When SnBiCsI$_6$ (P312, #149) is calculated with r²SCAN+rVV10, the nearest-neighbour bond length d(Bi–I) is 3.09 angstrom, the nearest-neighbour bond length d(Sn–I) is 3.17 angstrom and the nearest-neighbour bond length d(Cs–I) is 3.75 angstrom.

When manganese at the beryllium position ($\mathrm{Mn_{Be}}$) in Be$_2$PN$_3$ (Cmc2$_1$, #36) is calculated with r²SCAN with HSE06 band edges, the ZPL of the conduction-band-to-defect transition (initial charge state +1) is 4.01 eV, the Franck–Condon relaxation energy on electron trapping by the +1 charge state is 0.85 eV, the avg. phonon energy (e⁻ capture at q = +1) is 91 meV, the Huang–Rhys factor S (lower bound, electron capture, q = +1) is 9.4, the classical barrier for electron capture by multiphonon emission at a center of charge +1 is 2.92 eV and the luminescence band maximum for radiative capture of an electron by the defect with charge +1 is 3.16 eV.

When InNbHfC (P$\bar{3}$m1, #164) is calculated with r²SCAN+DMFT at 600 K with a fixed double counting, paramagnetic, the band gap of the paramagnetic state from DMFT is 0.0 eV, the DMFT mass renormalization is 1.05, the coefficient of the T-linear electronic heat capacity per formula unit in DMFT is 2.5 mJ/(mol K²), the largest equal-time local moment ⟨m_z²⟩^(1/2) from dynamical mean-field theory (DMFT) is 1.69 μB and the largest long-time local moment (z component, paramagnetic DMFT) is 0.07 μB.

When CrTlP$_2$O$_7$ (P2$_1$/c, #14) is calculated with r²SCAN+U shifted to the HSE06 gap, the long-wavelength refractive index is 1.78, the electronic contribution to the dielectric constant is 3.17, the refractive index n (λ = 589 nm) is 1.81, the Δn (long-wavelength limit) is 0.016, the 589 nm birefringence is 0.018 and the Abbe number (ν$_d$) is 44.

We ran r2SCAN meta-GGA on AlGa$_2$PtCa (Imm2, #44) and found that its V$_{zz}$ at the Ca nucleus is 2.21 ×10²¹ V/m², its EFG asymmetry (Ca) is 0.01, its absolute value of the nuclear quadrupole coupling constant of calcium is 2.18 MHz, its highest-frequency Ca NQR line is 0.467 MHz, its V$_{zz}$ at the Al nucleus is 2.02 ×10²¹ V/m² and its EFG asymmetry (Al) is 0.00.

We ran r2SCAN meta-GGA on Na2PdF4 (P21/c) (remark: One compound that might be among its lowest competing phases, Na17Pd15F48 (from the Materials Project, space group P1, with 160 atoms in its primitive cell), went uncalculated, so the energy above the hull may be too low) and found that its energy above the hull (EAH) is 0.0 meV per atom.

When Sn$_2$Ir (Fm$\bar{3}$m, #225) is calculated with r2SCAN meta-GGA, the electron occupation of the 5d subshell per iridium atom is 8.3, the occupied Ir 5d band centre relative to E$_F$ is -2.72 eV, the electron occupation of the 5s subshell per tin atom is 1.4, the occupied Sn 5s band centre relative to E$_F$ is -7.76 eV, the electron occupation of the 5p subshell per tin atom is 2.5 and the occupied Sn 5p band centre relative to E$_F$ is -3.82 eV.

When Y3Mg3Rh2Al (P-62m) is calculated with r2SCAN meta-GGA, the intraband plasma frequency is 3.70 eV, the root mean square (RMS) electron velocity on the Fermi surface is 4.47 ×10⁵ m/s, the bulk resistivity × electron mean free path is 17.4 ×10⁻¹⁶ Ω m², the smallest principal plasma frequency is 2.85 eV, the ω$_p$,max is 4.99 eV and the product of resistivity and electron mean free path along the most favourable axis is 9.85 ×10⁻¹⁶ Ω m².

When Ba2AuScO4 (P4/mmm) is calculated with r2SCAN meta-GGA, the V$_{zz}$ at the Ba nucleus is 11.1 ×10²¹ V/m², the EFG asymmetry (Ba) is 0.00, the absolute value of the nuclear quadrupole coupling constant of barium is 63.2 MHz, the highest-frequency Ba NQR line is 31.6 MHz, the V$_{zz}$ at the Sc nucleus is 6.74 ×10²¹ V/m² and the EFG asymmetry (Sc) is 0.00.

When InLa$_3$Li$_3$Si$_2$ (P$\bar{6}$2m, #189) is calculated with r2SCAN meta-GGA, the V$_{zz}$ at the Li nucleus is 0.03 ×10²¹ V/m², the V$_{zz}$ at the La nucleus is 13.3 ×10²¹ V/m², the EFG asymmetry (La) is 0.49, the absolute value of the nuclear quadrupole coupling constant of lanthanum is 66.5 MHz, the highest-frequency La NQR line is 13.9 MHz and the V$_{zz}$ at the In nucleus is 14.6 ×10²¹ V/m².

We ran r²SCAN+U on ScNiTeO$_6$ (P4$_2$nm, #102) and found that its formation energy is -1.86 eV per atom.

When an arsenic monovacancy ($\mathrm{V_{As}}$) in In$_2$AgAsS$_2$ (I$\bar{4}$m2, #119) (at the allowed chemical potentials that minimize its formation energy) is calculated with r²SCAN+rVV10 with HSE06 band edges (remark: further charges may be stable), the defect formation energy of the +1 charge state for E$_F$ at the valence band edge is 1.73 eV and the defect formation energy of the -1 charge state for E$_F$ at the valence band edge is 2.55 eV.

When a sulfur-on-silicon antisite ($\mathrm{S_{Si}}$) in silicon disulfide (SiS$_2$) (P2$_1$/c, #14) is calculated with r²SCAN+rVV10 with HSE06 band edges, the number of unpaired spins in charge state +2 is 0.00, the number of unpaired spins in charge state +1 is 1, the number of unpaired spins in charge state 0 is 0.00, the number of unpaired spins in charge state -1 is 1 and the number of unpaired spins in charge state -2 is 0.00.

When Au$_5$Ag$_3$Ti$_4$ (I4mm, #107) (I4mm ordered phase, 30% dissimilar pairs) is calculated with vdW-DF3-opt2 (remark: doubtful: it includes the strain energy of another functional's geometry), the E − E(Imm2 ordering) is 57.92 meV per atom.

When OsFr$_2$F$_6$ (P$\bar{3}$m1, #164) is calculated with r2SCAN meta-GGA, the formation energy is -2.50 eV per atom.

We ran r²SCAN + spin-orbit coupling on SnAu$_2$CaSe$_4$ (I222, #23) and found that its 900 K thermoelectric power (TEP) without doping is 9 μV/K.

We ran r2SCAN meta-GGA on Al$_3$RuSc$_2$ (R$\bar{3}$m, #166) and found that its imaginary part of the interband dielectric function at 0.5 eV is 72, its imaginary part of the interband dielectric function at 0.75 eV is 42, its imaginary part of the interband dielectric function at 1 eV is 37, its imaginary part of the interband dielectric function at 1.25 eV is 30, its imaginary part of the interband dielectric function at 1.5 eV is 18 and its imaginary part of the interband dielectric function at 2 eV is 15.

When ordered Cs$_{0.5}$K$_{0.5}$Br$_{0.5}$I$_{0.5}$ (R3m, #160) ([0001] axis strained uniaxially by +2%) is calculated with PET-OMat-S (machine-learned potential), the V/N is 48.6 Å³/atom.

We ran r²SCAN+rVV10 on KHo2CuSe4 (Cmcm) and found that its elastic modulus c$_{44}$ is 21.4 GPa, its elastic modulus c$_{55}$ is 29.1 GPa and its elastic modulus c$_{66}$ is 44.1 GPa.

We ran HSE06 hybrid DFT on a (10$\bar{1}$0)-oriented surface of ordered Mg$_{0.125}$Zn$_{0.875}$O (P3m1, #156) (terminated by Zn$_2$O$_2$ over Zn$_2$O$_2$ and Zn$_2$O$_2$, from the bulk band edges) and found that its conduction band minimum below the vacuum level is 4.31 eV.

We ran DFT-LDA on AuLaO (P4/nmm, #129) (remark: without LO-TO splitting) and found that its top zone-centre optical mode is 460 1/cm.

When 3C-SiC covered by Hf$_{0.9}$P$_{0.1}$O$_{2.05}$ is calculated with dielectric-dependent PBE0 (remark: a learned potential made the glass; this method failed its lab check), the calculated forbidden gap width of the dielectric is 6.398 eV.

When InCd$_2$AgS$_4$ (I$\bar{4}$2m, #121) (-3% biaxial strain parallel to (001)) is calculated with GGA-PBEsol (remark: doubtful), the total (electronic + ionic) dielectric constant is 10.7.

When AlAuSc (P$\bar{6}$2c, #190) (-0.8% biaxial strain parallel to (10$\bar{1}$0)) is calculated with HSE06 hybrid DFT, the calculated E$_{gap}$ is 0.00 eV.

When CuYSi (P$\bar{6}$m2, #187) is calculated with r2SCAN meta-GGA, the average volume of yttrium atoms by Bader partitioning is 15.6 Å³, the average volume of copper atoms by Bader partitioning is 18.6 Å³ and the average volume of silicon atoms by Bader partitioning is 22.3 Å³.

We ran PBEsol+DMFT at 600 K on Ni$_{12}$Bi$_8$O$_{37}$ (P23, #195) (double counting: following, bands: pbesol, kelvin: 600) and found that its smaller of the magnetic-ion shares of the valence and conduction band edge states in DMFT, taken as 0 when no gap exists or a wide band sets it is 0.00 %.

When Mg3WPt12 (P4/mmm) is calculated with r2SCAN meta-GGA, the elastic shear modulus is 93.4 GPa, the modulus of elasticity in tension is 246 GPa, the Poisson's ratio (μ) is 0.32, the ρ is 17.7 g/cc, the bulk modulus of elasticity is 223 GPa and the universal elastic anisotropy (A$_U$) is 0.39.

We ran r2SCAN meta-GGA on Ga$_2$ZnCu$_3$ (P4/mmm, #123) (at the lattice parameters of Ir$_3$ZnGa$_2$) and found that its average nearest-neighbour interatomic distance is 2.600 angstrom and its average Cu-site bond length (8 nearest neighbors) is 2.610 angstrom.

When a (10$\bar{1}$0)-oriented surface of Rh$_2$Cr (P6$_3$/mmc, #194) (film 4.6 angstroms in thickness) is calculated with GAM (remark: doubtful), the density of states within about 0.2 eV of the Fermi energy is 1.359 states/eV per atom, the spin polarisation near the Fermi level is 2.63 % and the max. atomic spin moment m$_s$ is 2.788 μB.

We ran r²SCAN+rVV10 with HSE06 band edges on Cmcm SnSe(010) on Fm-3m BaF2(110) and found that its valence-band offset (film minus the substrate) is 4.69 eV and its conduction-band offset (film minus the substrate) is -3.65 eV.

We ran r²SCAN + spin-orbit coupling on hafnium disulfide (HfS$_2$) (R$\bar{3}$m, #166) (remark: The undoped crystal's own electrons and holes change the coefficient by 10 μV/K or more up to 10¹⁸ per cm³ at 900 K, and the second set's often at heavier doping and lower temperature too. Those values hang on the gap, and on giving electrons and holes the same relaxation time. r2SCAN usually makes a gap too narrow. HSE06 gives these bands a gap of 1.80 eV) and found that its intrinsic a-axis thermopower at 600 K is -745 μV/K, its intrinsic a-axis thermopower at 900 K is -450 μV/K, its undoped c-axis Seebeck coefficient at 600 K is 850 μV/K and its undoped c-axis Seebeck coefficient at 900 K is 638 μV/K.

When a neutral lanthanum-on-thallium antisite ($\mathrm{La_{Tl}}$) (next to 8 La and 2 Tl) in Tl$_3$La$_5$ (C2/c, #15) (32-atom supercell, Tl-rich conditions) is calculated with r2SCAN meta-GGA, the formation energy is 2.09 eV.